Computed values

| Compound | Space group | Case | Method | Calculated band gap [eV] | lab value |
|---|---|---|---|---|---|
| Cd4Hg2S3Te3 | Cm | - | DFT-HSE06 | 0.63 | - |
| yttrium tungsten oxide (Y2W2O9) | P-1 | - | DFT-PBEsol | 3.01 | - |
| Br2Cl4Rb2Zr(010) slab | C2/m | 10.9 Å thick film | HSEsol | 4.49 | bulk Br2Cl4Rb2Zr (alloy, Fm-3m): optical gap = 3.78 eV (optical band gap) |
| defect chalcopyrite CdGa2Te4 | - | - | DFT-HSE06 | 2.00 | - |